{"compound": "indium(III) selenide (In2Se3)", "space_group": "R3m", "system": "start: r²SCAN", "method": "G₀W₀@r2SCAN", "least direct gap by G0W0 from r2SCAN [eV]": 1.66, "excess of the least direct gap over the band gap by G0W0 from r2SCAN [eV]": 0.16, "experiment": "band gap = 1.25 eV (alpha (3R), rhombohedral layered, 300 K, scanning tunnelling spectroscopy)"}
{"compound": "YHSe", "space_group": "P-6m2", "system": "start: r²SCAN", "method": "G₀W₀@r2SCAN", "least direct gap by G0W0 from r2SCAN [eV]": 3.25, "excess of the least direct gap over the band gap by G0W0 from r2SCAN [eV]": 0.51}